Calculated properties

Compound, Symmetry, Case, Method, Volume [Å³ per atom], experimental value
Ba3In2Ga2Ge4, P-3m1, -, r2SCAN, 28.2, -
GaRh5S8, F-43m, -, r2SCAN, 17.4, -
HfPtS3Te, P3m1, -, vdW-DF-C09, 22.0, -
ZnSmSb₂, C222₁, -, r2SCAN, 26.1, -
BiCu₃Se₄, I4̄2m, -, r2SCAN, 23.4, -
MnCaPF, P4/nmm, -, r2SCAN, 16.3, -
Ca₃Te₂, R3̄m, -, r2SCAN+rVV10, 35.9, -
In, Cmcm, no spin, r2SCAN, 26.7, In (I4/mmm): volume = 25.49 Å³/atom (diffraction)